NaN3 in R-3m, at 7.5 GPa
functional: LDA
mean atomic volume: 11.2 Å³/atom

galena (PbS) in Fm-3m, at 2 GPa
functional: LAK
mean atomic volume: 27.4 Å³/atom
expt.: PbS (Fm-3m) at ambient pressure: volume = 25.86 Å³/atom (120 K, diffraction)

fcc Ag, (001) in-plane biaxial strain of -0.75%
functional: SevenNet-l3i5 (machine-learned potential)
mean atomic volume: 18.0 Å³/atom
expt.: unstrained Ag (Fm-3m): volume = 17.06 Å³/atom (diffraction)

KTlO2 in R-3m, no. 166
functional: PET-OMAD-S (machine-learned potential)
mean atomic volume: 15.6 Å³/atom

NaFeGe in P4/nmm, no. 129
functional: r2SCAN
mean atomic volume: 19.3 Å³/atom

ordered Mg0.5Zn0.5O in R-3m, no. 166
functional: r2SCAN
mean atomic volume: 9.5 Å³/atom

Ir2SnB2 in Fddd
functional: PBE
mean atomic volume: 15.0 Å³/atom

BaAl2Te4 in I422, no. 97
functional: r²SCAN+rVV10
mean atomic volume: 35.1 Å³/atom
expt.: BaAl2Te4 (P4/nbm): volume = 34.77 Å³/atom (diffraction)